Q: What does r2SCAN give for Cd1 Rh2 Ti1 [P4/mmm, #123]?
A: The absorption of a small sphere in water (400 to 700 nm) is 11 μm²/μm³ and the absorption of a small sphere in water (700 to 1350 nm) is 3.6 μm²/μm³.

Q: What does r2SCAN + SOC give for F1 K3 O4 Te1 [P-43m, #215]?
A: The valence spin splitting is 0.00 meV and the conduction spin splitting is 0.00 meV.

Task: estimate the HSE06 result for Br1 F2 Na1 Sn1 [P21/m, #11].
Answer: computed least direct gap 4.21 eV, computed band gap with spin-orbit coupling 4.09 eV and computed least direct gap with spin-orbit coupling 4.16 eV

Task: estimate the r2SCAN+rVV10 result for C13H15N3O2S [P-1, #2].
Answer: energy above hull 198 meV/atom, cohesive energy 4.82 eV/atom and density 1.46 g/cm³

Q: What does PBEsol give for C3 In3 Lu1 [P63/mmc, #194]?
A: The formation energy is 0.5 eV per atom.

Task: estimate the SCAN+rVV10 result for In2 S3 Sb2 Se2 Te1 [Pm, #6].
Answer: mean electron effective mass 0.20 electron masses

Task: estimate the r2SCAN result for Ru3 Si5 Tb2 [Ibam, #72].
Answer: mean interband ε2 from 800 to 2500 nm 25

Q: What does r2SCAN+rVV10 give for cubic Cs2AgBiCl6?
A: The shear modulus is 11.8 GPa, the Young's modulus is 31.5 GPa, the Poisson ratio is 0.33, the density is 4.29 g/cm³, the hydrostatic bulk modulus is 31.6 GPa and the universal anisotropy index is 0.44.

Task: estimate the r2SCAN result for Ag2 Ir1 Zn5 [I4/mmm, #139].
Answer: formation energy -0.1 eV per atom

Task: estimate the r2SCAN result for KLuPo2 [P63/mmc].
Answer: lowest optical phonon at the zone centre (negative if imaginary) 20.94 cm⁻¹, mean electronic relative permittivity 6.885 and long-wavelength refractive index (mean over directions) 2.624

Task: estimate the SOGGA11 result for Pb5Sn2Se7 [Immm] (Immm order with 48% unlike pairs).
Answer: volume 28 Å³ per atom

Q: What does r2SCAN+rVV10 give for Fm-3m Ni(100) on Pnna GeAsSe(001)?
A: The shortest distance across is 2.27 Å and the interface dipole is -0.08 eV.

Task: estimate the PBEsol result for Nb1 Ta6 W5 [Immm, #71] (remark: without LO-TO splitting).
Answer: highest zone-center phonon frequency 222 cm⁻¹

Q: What does r2SCAN give for Ir4 Sb1 Sn3 Sr2 [P-4m2, #115]?
A: The mean Bader charge (Sr) is 1.44 e, the mean Bader charge (Ir) is -1.21 e, the mean Bader charge (Sn) is 0.54 e and the mean Bader charge (Sb) is 0.36 e.

Task: estimate the r2SCAN+DMFT at 600 K with a fixed double counting result for As1 Co2 Mn1 [Fm-3m, #225] (double counting: fixed, kelvin: 600).
Answer: magnetic ions' share of the states at the poorer edge of the gap by DMFT, taken as 0 if there is no gap or a wide band sets it 0.00 %

Task: estimate the r2SCAN result for Mo1 Nb3 Ta1 [Cm, #8].
Answer: width of hyperbolic range 0.00 eV and mean interband ε2 from 800 to 2500 nm 38

Task: estimate the r2SCAN+rVV10 shifted to the HSE06 gap result for Au2 Cl1 Cs6 H3 [C2/m, #12].
Answer: computed onset above band gap 0.48 eV, onset of direct absorption at 10 per μm 2.22 eV, direct absorption at 589 nm 0.31 per μm and efficiency of an ideal solar cell 0.5 μm thick by direct absorption 15.5 %

Task: estimate the r2SCAN result for Mo1 Pt2 Rh2 [C2/m, #12].
Answer: states at the Fermi level 1.08 per eV per atom

Q: What does r2SCAN give for Ca1 Ga4 O7 [C2/c, #15] (under uniaxial strain of +1.6% in the [100] direction) (remark: doubtful)?
A: The hole mass (harmonic mean over directions) is 1.784 m_e.

Q: What does r2SCAN give for O4 Pb3 [P42/mbc, #135] (-2% biaxial strain parallel to (100))?
A: The volume is 19 Å³ per atom.
In experiments on unstrained O4 Pb3 (P42/mbc), the volume is 18.20 Å³/atom (293 K, diffraction).

Task: estimate the r2SCAN with HSE06 band edges result for the Ta vacancy in Ba2 La1 O6 Ta1 [C2/m, #12] (remark: further charges may be stable).
Answer: transition level above valence band (+3/+2) 0.81 eV, transition level below conduction band (+3/+2) 4.29 eV, transition level above valence band (+2/-1) 1.90 eV, transition level below conduction band (+2/-1) 3.20 eV, transition level above valence band (-1/-3) 2.06 eV and transition level below conduction band (-1/-3) 3.03 eV

Q: What does r2SCAN+rVV10 give for amorphous 67.1SiO2-9.2La2O3-17.3TiO2-6.4B2O3 (mol%) (remark: a learned potential made the glass)?
A: The harmonic heat capacity (500 K) is 0.755 J/(g K) and the harmonic heat capacity (600 K) is 0.799 J/(g K).

Task: estimate the HSE06 result for a Ca self-interstitial in paralstonite BaCa(CO3)2 (remark: further charges may be stable).
Answer: transition level above valence band (+2/0) 3.81 eV and transition level below conduction band (+2/0) 2.29 eV

Q: What does r2SCAN give for Ir1 La2 Si3 [Fmmm, #69]?
A: The formation energy is -1.0 eV per atom.

Q: What does LAK give for Ir1 Mn1 Nb1 Ru1 [F-43m, #216] (+1% biaxial strain parallel to (111))?
A: The density of states within about 0.2 eV of the Fermi level is 0.159 states/eV per atom, the mean Fermi velocity is 5.024 10⁵ m/s, the spin polarisation near the Fermi level is 6.94 % and the largest spin moment on one atom is 3.992 μB.

Q: What does r2SCAN give for Au1 Ga1 S2 [Cc, #9]?
A: The highest polar longitudinal frequency is 401 cm-1.

Q: What does r2SCAN give for Fe2 Ni4 Pt1 [Cm, #8]?
A: The density of states within about 0.2 eV of the Fermi level is 0.786 states/eV per atom, the spin polarisation near the Fermi level is -61.86 % and the largest spin moment on one atom is 3.183 μB.

Task: estimate the r2SCAN + SOC result for Cu2 O3 Si1 [Cmc21, #36].
Answer: undoped Seebeck coefficient (900 K) -565 μV/K

Task: estimate the PBEsol result for Y3Zr3NiSb2 [P-62m].
Answer: net magnetic moment 0.0 μB per atom

Q: What does r2SCAN+rVV10 give for Sr2CaLaS4 [P2/m]?
A: The electrons per atom (filled shells, La 5d) is 2.1, the electrons per atom (filled shells, La 4f) is 0.2, the band centre from the Fermi level (filled shells, La 4f) is -3.69 eV, the electrons per atom (filled shells, S 3p) is 5.1 and the band centre from the Fermi level (filled shells, S 3p) is -4.41 eV.

Task: estimate the r2SCAN result for LaRh6GeSi3 [P-6m2].
Answer: mean interband ε2 from 800 to 2500 nm 29

Task: estimate the r2SCAN result for Nb2 Sb1 Zr1 [Cmcm, #63].
Answer: field gradient Vzz (Zr) -5.57 ×10²¹ V/m², field gradient's asymmetry (Zr) 0.55, quadrupole coupling size (Zr) 23.7 MHz, highest NQR line (Zr) 6.76 MHz, field gradient Vzz (Sb) 1.67 ×10²¹ V/m² and field gradient's asymmetry (Sb) 0.40